Simulation summary

[r2SCAN+rVV10] trigonal KAsF6 (potassium hexafluoroarsenate(V)) (P3m1): calculated bandgap energy = 6.7 eV
[DFT-HSE06] tetragonal Ca3SnTe4 (I4/mmm): calculated bandgap energy = 1.2 eV
[DFT-r2SCAN] rhombohedral AgCuGa2O4 (R-3m): calculated bandgap energy = 0.6 eV
[PBE+D3(BJ)] monoclinic LaVS4 (P2/m): calculated bandgap energy = 0.0 eV
[DFT-PBEsol] Si2GeSn (Fmm2): calculated bandgap energy = 0.0 eV
[DFT-HSE06] orthorhombic Bi2S2AtI (Pmm2): calculated bandgap energy = 1.8 eV
[DFT-HSE06] hexagonal LiBaSb (P6_3/mmc): calculated bandgap energy = 1.3 eV
[DD-RSH-CAM with spin-orbit coupling] tetragonal SrBeSiO4 (I-4): calculated bandgap energy = 9.3 eV
[DFT-PBEsol] tetragonal Hg2SeTe (P-4m2), on the lattice of Cd2SeTe: calculated bandgap energy = 0.0 eV
[DFT-HSE06] tetragonal germanium oxide: calculated bandgap energy = 3.6 eV [lab value: band gap 4.68 eV (rutile)]
[DFT-HSE06] orthorhombic K2CuSb (Cmcm): calculated bandgap energy = 1.8 eV
[G0W0 with spin-orbit coupling] orthorhombic CsYHgSe3 (Cmcm): calculated bandgap energy = 2.7 eV [lab value: band gap 2.54 eV (orthorhombic, single crystal, (001) face, measured on (001) crystal face)]
[GW (G0W0 from PBEsol)] cubic barium difluoride (Fm-3m): calculated bandgap energy = 9.8 eV [lab value: band gap 10.6 eV]
[DFT-r2SCAN] tetragonal H4P4O12 (I-4): calculated bandgap energy = 7.0 eV
[rev-vdW-DF2] rhombohedral CaBi2Te2Se2 (R-3m): calculated bandgap energy = 0.8 eV
[DFT-HSE06] cubic TlHgTaF6 (F-43m): calculated bandgap energy = 4.4 eV
[DFT (LDA)] cubic RuRhAgTi (F-43m): calculated bandgap energy = 0.0 eV
[DD-RSH-CAM with spin-orbit coupling] black orthorhombic caesium lead iodide: calculated bandgap energy = 1.8 eV
[DFT-r2SCAN] tetragonal Li2CaGeO4 (lithium calcium germanate) (I-42m): calculated bandgap energy = 5.0 eV
[DFT-HSE06] tetragonal Mg3ZnO4 (P4/mmm), -2.4% biaxial strain in the (001) plane, other dimensions held: calculated bandgap energy = 4.7 eV
[HSE06@PBE] zinc-blende CdTe (F-43m), +3.6% biaxial strain in the (001) plane, other dimensions held: calculated bandgap energy = 1.1 eV [lab value: unstrained CdTe (β, F-43m): band gap 1.44 eV (300 K)]
[DFT-PBE] orthorhombic Ba2AgGe2 (Cmcm): calculated bandgap energy = 0.0 eV
[DFT-HSE06] petzite (Ag3AuTe2): calculated bandgap energy = 0.5 eV [lab value: band gap 0.58 eV (cubic petzite, powder, 300 K, UV-Vis-NIR diffuse reflectance)]
[DFT-PBEsol] wurtzite zinc telluride: calculated bandgap energy = 1.3 eV [lab value: ZnTe (P63mc): band gap 2.3 eV (nanostructure, micro-photoluminescence of single nanowires at room temperature)]
[DFT-HSE06] tetragonal Ag2GaSe2Br (I-4m2): calculated bandgap energy = 1.1 eV
[LDA+SOC] CaCu5-type LaCu5 (P6/mmm): calculated bandgap energy = 0.0 eV [lab value: band gap 0 eV (Haucke compound, a metal, no gap)]
[DFT-PBE] tetragonal Al3P2Sb (I-4m2), on the lattice of Ga3P2Sb: calculated bandgap energy = 1.1 eV
[DFT-r2SCAN] tetragonal BiPt2O4 (I4_1/a): calculated bandgap energy = 0.0 eV
[DFT-r2SCAN] Na4Au2O (I4/mmm): calculated bandgap energy = 1.5 eV
[GW (G0W0 from PBE)] cubic disodium sulfide, -2% biaxial strain in the (001) plane: calculated bandgap energy = 4.3 eV
[DFT-r2SCAN] rhombohedral Sc2AsS (R-3m): calculated bandgap energy = 0.0 eV
[DFT-HSE06] orthorhombic LiLaGeSe4 (Ama2): calculated bandgap energy = 2.1 eV